Simulation summary

We ran LDA on the (110) surface of Heusler TiCo2Al [Fm-3m] (8.1 Å film) (remark: doubtful: it includes the strain energy of another functional's geometry) and found that its surface energy per unit area is 2.58 J m-2.

When Cd$_2$Ag$_3$ [Immm] is calculated with HSE06, the mean density of states in a window of roughly ±0.2 eV centred on E$_F$ is 0.236 states/eV per atom.

We ran r2SCAN on La2Ga7Al [P-4m2] and found that its ε$_1$ at 633 nm is -5.5 and its imaginary part of the relative permittivity at 633 nm is 28.

When ordered Mg$_{0.5}$Hg$_{0.5}$Se [P$\bar{4}$m2] is calculated with r2SCAN+rVV10, the average self-force constant of Mg is 96 N/m, the average self-force constant of Hg is 70 N/m and the average self-force constant of Se is 112 N/m.

We ran r2SCAN on amorphous Fe83B12Co5 (remark: a learned potential made the glass) and found that its phonon heat capacity C$_v$(500 K) in the harmonic approximation is 0.472 J g⁻¹ K⁻¹ and its phonon heat capacity C$_v$(600 K) in the harmonic approximation is 0.479 J g⁻¹ K⁻¹.

When CsPd2Te3 [P-3m1] is calculated with r2SCAN+rVV10, the shortest Pd–Te bond length is 2.63 Å and the shortest Cs–Pd bond length is 3.53 Å.

When Cs2LiCr(CN)6 [P21/c] is calculated with r2SCAN, the principal component of the electric field gradient at the cesium site is 2.34 ×10²¹ V/m², the Cs quadrupolar asymmetry parameter η$_Q$ is 0.76, the Cs quadrupolar coupling constant C$_Q$ (absolute value) is 0.194 MHz, the Cs NQR frequency ν$_{NQR}$ (highest line) is 0.039 MHz, the principal component of the electric field gradient at the lithium site is -0.017 ×10²¹ V/m² and the Li quadrupolar asymmetry parameter η$_Q$ is 0.35.

When a sheet of ordered W$_{0.5}$Mo$_{0.5}$SSe [C2/m] (layer count 1) is calculated with SevenNet-l3i5+D3(BJ) (machine-learned potential), the energy of cleavage is 0.54 J m-2.

When CsCeS2 [R-3m] is calculated with PBEsol, the calculated widest gap in the density of states around E$_F$ is 2.230 eV and the calculated energy gap between occupied and unoccupied states is 0.000 eV.

We ran r2SCAN on YSc$_6$Zr [P$\bar{6}$m2] and found that its bulk modulus B is 58 GPa.

We ran r2SCAN on the (001) surface of AgMnSnS4 [Imma] (ending in 2 S over 2 Sn, from the bulk band edges) and found that its E$_{vac}$ − E$_{CBM}$ is 5.68 eV.

We ran r2SCAN on Ti$_2$FeCo [Fm$\bar{3}$m] and found that its DOS at the Fermi level is 0.44 per eV per atom.

We ran r2SCAN+U+rVV10 on Cu2CoBr4 [I-42m] and found that its C$_{11}$ is 38.0 GPa, its C$_{12}$ is 23.8 GPa, its C$_{13}$ is 25.7 GPa, its C$_{33}$ is 37.3 GPa, its C$_{44}$ is 17.9 GPa and its C$_{66}$ is 15.7 GPa.

We ran r2SCAN+rVV10 on Ni$_3$Sn [P6$_3$/mmc] ((10$\bar{1}$0) in-plane biaxial strain of -0.8%) and found that its mean atomic volume is 12.3 Å³/atom. When unstrained Ni3Sn (P63/mmc) is measured, the volume is 12.89 Å³/atom (diffraction).

We ran r2SCAN+rVV10 on Ho$_4$GaSe$_3$ [Pm$\bar{3}$m] (remark: 4f moments left out) and found that its net magnetic moment μ is 0.00 μB per atom.

We ran r2SCAN with HSE06 band edges on a gallium atom occupying a silicon lattice site (GaSi) in orthorhombic Ru$_2$Si$_3$ (position 8d, fractional coordinates 0.13, 0.4, 0.4, growth limit with the lowest E$_{form}$ for this defect) and found that its E$_f$(q = 0, E$_F$ = E$_{VBM}$) is 0.69 eV and its E$_f$(q = -1, E$_F$ = E$_{VBM}$) is 0.69 eV.

We ran r2SCAN+U on Bi2NiGeO6 [R3] (at 300 K) and found that its grain-interior phonon thermal conductivity parallel to a at 100 nm grain size is 2.6 W/mK, its b-axis lattice thermal conductivity of a single 100 nm grain is 2.6 W/mK and its κ$_L$ along c in a single 100 nm grain is 2.4 W/mK.

When Ni$_2$Pt$_6$Sn [C2/m] is calculated with r2SCAN, the average atomic basin volume of nickel from Bader analysis is 10.4 Å³, the average atomic basin volume of platinum from Bader analysis is 16.6 Å³ and the average atomic basin volume of tin from Bader analysis is 13.4 Å³.

When orthorhombic BaVS$_3$ [Cmc2$_1$] is calculated with r2SCAN, the net magnetic moment μ is 0.00 μB per atom.

When Y$_2$CuAg [P4/mmm] is calculated with r2SCAN, the interband ε$_2$ at 0.5 eV is 50, the interband ε$_2$ at 0.75 eV is 51, the interband ε$_2$ at 1 eV is 29, the interband ε$_2$ at 1.25 eV is 11, the interband ε$_2$ at 1.5 eV is 6.3 and the interband ε$_2$ at 2 eV is 5.6.

When Y$_2$MoO$_3$(SeO$_3$)$_3$ [P$\bar{1}$] is calculated with r2SCAN, the valence-band separation E$_{v1}$ − E$_{v2}$ is 0.03 eV.

We ran r2SCAN on ScNb$_2$Ga$_4$ [I4/mmm] and found that its interband ε$_2$ at 3 eV is 17 and its interband ε$_2$ at 5 eV is 10.

When MgPdGa$_6$ [C2/m] is calculated with r2SCAN, the principal component of the electric field gradient at the magnesium site is 1.60 ×10²¹ V/m², the Mg quadrupolar asymmetry parameter η$_Q$ is 0.75, the Mg quadrupolar coupling constant C$_Q$ (absolute value) is 7.71 MHz, the Mg NQR frequency ν$_{NQR}$ (highest line) is 2.12 MHz, the principal component of the electric field gradient at the palladium site is 4.77 ×10²¹ V/m² and the Pd quadrupolar asymmetry parameter η$_Q$ is 0.70.

When the ε-Cu$_{15}$Si$_4$(100)/zinc-blende ZnTe(100) interface is calculated with r2SCAN+rVV10 (remark: this method failed a lab check: work of separation), the W$_{sep}$ is 1.04 J m-2.